Computed values

Calculations on cubic Cd3BeS4 (P-43m) with r²SCAN yield an E above hull of 51 meV/atom, a crystal binding energy relative to isolated atoms of 3.21 eV/atom and a mass density of 4.45 g/cc.
Calculations on cotunnite-type EuCl2 with r²SCAN+rVV10 yield a minimum Eu–Cl interatomic distance of 2.88 Å.
With r²SCAN+rVV10, we obtain for hexagonal W2MoTe4Se2 (P-6m2) an E_form of -0.27 eV/atom.
Experiment gives CsGeTaS5 (triclinic) at ambient pressure a band gap of 1.99 eV. With r²SCAN, we obtain for triclinic CsGeTaS5 (P-1) (at a pressure of 1 GPa) a calculated energy gap of 1.22 eV.
Calculations on rhombohedral YNi3Al9 (R32) with r²SCAN yield a high-energy cut-off of the phonon spectrum of 53 meV.
With r²SCAN+rVV10, we obtain for monoclinic Cs4AuIBr2 (P2/m) a me* along b of 0.60 mₑ, a [101]-direction electron mass of 0.63 mₑ and a [10−1]-direction electron mass of 2.3 mₑ.
Calculations on tetragonal Y5ZnGa2 (I4/mcm) with r²SCAN yield a width of the energy range where the principal components of Re ε differ in sign of 0.00 eV and a mean ε2 over 800–2500 nm (interband only, no Drude term) of 41.
Calculations on a substitutional vanadium impurity at the In site in tetragonal CdIn2O4 (I4_1/amd) (site fraction 1/8) with r²SCAN (remark: doubtful: the moment doesn't fit the electron count, so bands are partly filled on this k-mesh) yield a calculated largest eigenvalue gap in the neighborhood of the Fermi level of 1.769 eV and a calculated E_gap (HOMO-LUMO) of 0.000 eV.
Calculations on trigonal CuNbF6 (P-31c) with r²SCAN shifted to the HSE06 gap yield a n(E ⊥ c) at 589 nm of 3.82 and a nc(589 nm) of 5.15.
Calculations on hexagonal Ti2MoC2 (P-6m2) with GGA-PBEsol yield a density of states within about 0.2 eV of the Fermi energy of 0.425 states/eV per atom.
Calculations on Y3SnSe6 (Cmc21) with r²SCAN+rVV10 yield a principal component of the electric field gradient at the tin site of 4.61 ×10²¹ V/m² and a Sn-site field-gradient asymmetry parameter of 0.60.
With r²SCAN+U+rVV10, we obtain for Co6O7 (R-3m) an E_form of -1.06 eV/atom.
Calculations on a 2D sheet of SnGeS3 (+3% in-plane biaxial strain) with GGA-PBEsol yield an E_strained − E_unstrained of 5.784 meV/atom and an average in-plane stress (tensile positive) of 0.939 N/m.
Calculations on a neutral O vacancy in tetragonal NaFeO2 (P4_12_12) (O-rich growth conditions) with r²SCAN+U yield a change in net magnetic moment of 0.0 Bohr magnetons.
With r²SCAN, we obtain for orthorhombic YAu2Zn (Pnma) a partial DOS of Y 4d states at EF per eV and Y atom of 1.02, a partial DOS of Au 5d states at EF per eV and Au atom of 0.072 and a partial DOS of Zn 3d states at EF per eV and Zn atom of 0.008.
With r²SCAN, we obtain for Be4Zn3B12 (Pm-3n) a total magnetic moment per atom of 0.00 μ_B/atom.
With HSE, we obtain for AgPb2IBr4 (C2/m) a calculated min. direct gap of 3.38 eV, a calculated band gap including spin-orbit coupling of 2.44 eV and a calculated minimum direct band gap with spin-orbit coupling of 2.56 eV.
With PET-OMat-S (machine-learned potential), we obtain for γ′-Co4N (-2% [111] uniaxial strain) a minimum optical phonon frequency ω_min at the Γ point (imaginary modes negative) of 98.58 cm-1.
Experimentally, CoSe2 (Pa-3) has a volume of 16.76 Å³/atom (diffraction). Calculations on cubic CoSe2 (Pa-3) with r²SCAN yield a mean atomic volume of 17.0 Å^3/atom.
With r²SCAN+rVV10, we obtain for the monolayer α-In2Se3 (octahedral In down)/Pd(100) interface (remark: the sheet didn't stay whole) an unrelaxed work of adhesion of 2.019 J m-2, a monolayer–substrate separation of 2.051 Å, a WF of the contact of 5.175 eV and an E_vac(with sheet) − E_vac(without sheet) of -1.041 eV.
With r²SCAN, we obtain for orthorhombic CsOH·2H2O (Pca2_1) a C44 of 5.0 GPa, a C55 of 9.3 GPa and a C66 of 10.5 GPa.
Calculations on monoclinic PdAu8Al2 (C2/m) with r²SCAN yield an electronic density of states at the Fermi level N(EF) of 0.29 per eV per atom.
Experiment gives KCaF3 (Pnma) a band gap of 10.86 eV. Calculations on KCaF3 (Pnma) with r²SCAN yield a calculated min. direct gap of 7.68 eV.
When Mg (P63/mmc) is measured, the bulk modulus is 35.3 GPa (300 K). Calculations on hcp Mg with r²SCAN yield a bulk elastic modulus of 40 GPa.
With r²SCAN, we obtain for TiNbPdZn (P4mm) a minimum Pd–Zn interatomic distance of 2.65 Å, a minimum Ti–Pd interatomic distance of 2.76 Å and a shortest Nb–Nb distance of 2.82 Å.
Calculations on rhombohedral ordered In0.25Ga0.75N (R3m) with HSE yield an E_form of -0.33 eV/atom.
With PBEsol+U, we obtain for rhombohedral CrW2Se2S4 (R3m) an ion-clamped dielectric constant of 26.3, an ionic dielectric constant of 0.58, an index of refraction (n) of 5.13, a refractive index anisotropy (Δn) of 3.854, a sub-bandgap reflectance of 0.454 and an electronic part of the polarisability (αel) of 37.3 Å³ per formula unit.
With r²SCAN, we obtain for LaRhPd (Imma) a principal component of the electric field gradient at the palladium site of -12.4 ×10²¹ V/m², a Pd-site field-gradient asymmetry parameter of 0.07, a modulus of the palladium nuclear quadrupole coupling e²Qq/h of 198 MHz and a max. NQR freq. (Pd) of 59.3 MHz.
Calculations on monoclinic KFePdO4 (P2/m) with r²SCAN+U shifted to the HSE06 gap yield a refractive index n (λ → ∞) of 2.18, an ion-clamped dielectric constant of 4.74, a RI at 589 nm of 2.30, an optical anisotropy Δn in the long-wavelength limit of 0.371, a birefringence at 589 nm of 0.449 and an E_onset (direct absorption, α = 1/μm) of 3.05 eV.
With HSE06 with spin–orbit coupling, we obtain for holes in NiSi3P4 (I-42m) a largest ratio of power factor to scattering time at 300 K of 23 ×10¹⁰ W/(m K² s), a largest ratio of power factor to scattering time at 600 K of 66 ×10¹⁰ W/(m K² s) and a largest ratio of power factor to scattering time at 900 K of 110 ×10¹⁰ W/(m K² s).
Calculations on monoclinic CaGa3Ge (Cm) with PET-OMat-S (machine-learned potential) yield an E_form of -0.29 eV/atom.
Calculations on NaOsH2Br8 (C2/m) with r²SCAN+rVV10 yield a principal component of the electric field gradient at the sodium site of -0.31 ×10²¹ V/m², a modulus of the sodium nuclear quadrupole coupling e²Qq/h of 0.782 MHz, a max. NQR freq. (Na) of 0.391 MHz, a principal component of the electric field gradient at the hydrogen site of 1.60 ×10²¹ V/m² and a H-site field-gradient asymmetry parameter of 0.04.